Computed values

KRu4O8 in I4/m, compare: elements by LDA => volume in LDA 11.09 Å³ per atom, formation energy in LDA -1.401 eV per atom, largest moment on an atom in LDA 0.00 μB [experimental value: volume 11.72 Å³/atom (diffraction)]
CuPd2Te6 in P-31m by r²SCAN+rVV10 => field gradient Vzz (Cu) 0.47 ×10²¹ V/m², field gradient's asymmetry (Cu) 0.00, quadrupole coupling size (Cu) 2.50 MHz, highest NQR line (Cu) 1.25 MHz, field gradient Vzz (Pd) 1.58 ×10²¹ V/m², field gradient's asymmetry (Pd) 0.00